Reported measurements

Q: What cell volume V has been measured for VPO5 (P4/n, Z = 2)?
A: 160.4 Å³.

Q: What cell volume V has been measured for La3InC (Pm-3m, 5 atoms per cell, powder X-ray diffraction)?
A: 140.6 Å³.

Task: give the experimental result for PrSi (Pnma, Z = 4, powder, X-ray diffraction).
Answer: cell volume V 192.3 Å³

Task: give the experimental result for U2H14C3S2N2O13F2 (P21, 76 atoms per cell, 150 K, diffraction).
Answer: cell volume V 791.5 Å³

Q: What cell volume V has been measured for RbAuF4 (I4/mcm, 24 atoms per cell, powder diffraction)?
A: 452.6 Å³.

Q: What cell volume V has been measured for NaMn3CuH24S4O24 (R3c, hexagonal axes, Z = 6, 130 K, diffraction)?
A: 3268 Å³.

Q: What cell volume V has been measured for AgCl (Fm-3m, Z = 4, 298 K)?
A: 170.9 Å³.

Q: What cell volume V has been measured for C7H4O (P21/c, 48 atoms per cell, diffraction)?
A: 473.6 Å³.

Q: What cell volume V has been measured for Cs2ZrCl6 (Fm-3m, Z = 4, 295 K, XRD)?
A: 1127 Å³.

Task: give the experimental result for AlAsO4 (α-quartz structure, P3121, 18 atoms per cell, 173 K, diffraction).
Answer: cell volume V 245 Å³

Task: give the experimental result for CdP2 (P43212, 24 atoms per cell, diffraction).
Answer: cell volume V 552.8 Å³

Q: What cell volume V has been measured for Zr5Te4 (I4/m, Z = 2, 293 K, diffraction)?
A: 445.3 Å³.

Q: What cell volume V has been measured for Sm (R-3m, hexagonal axes, 9 atoms per cell, diffraction)?
A: 298 Å³.

Q: What cell volume V has been measured for CuB2O4 (I-42d, 84 atoms per cell, diffraction)?
A: 747.2 Å³.

Q: What cell volume V has been measured for C4H10PO5N (P-1, 42 atoms per cell, 293 K, diffraction)?
A: 403.5 Å³.

Q: What cell volume V has been measured for Ca3TaGa3Si2O14 (P321, Z = 1, diffraction)?
A: 284.2 Å³.

Q: What cell volume V has been measured for CeCo4B4 (P42/nmc, Z = 2, diffraction)?
A: 180.8 Å³.

Q: What cell volume V has been measured for CdPd3O4 (NaxPt3O4 type, Pm-3n, Z = 2, X-ray powder diffraction)?
A: 189.3 Å³.

Task: give the experimental result for LiMoF6 (R-3, hexagonal axes, 24 atoms per cell, powder XRD).
Answer: cell volume V 316.9 Å³

Q: What cell volume V has been measured for Zr (BCC, Im-3m, 2 atoms per cell, above 862 C)?
A: 47.01 Å³.

Q: What cell volume V has been measured for InSe (P63/mmc, Z = 4)?
A: 231.1 Å³.

Task: give the experimental result for Si3H9N (P-1, 26 atoms per cell, diffraction).
Answer: cell volume V 325.3 Å³

Q: What cell volume V has been measured for Cu7S4 (Pnma, Z = 4, diffraction)?
A: 681.1 Å³.

Q: What cell volume V has been measured for TiO (Fm-3m, Z = 4, powder)?
A: 72.88 Å³.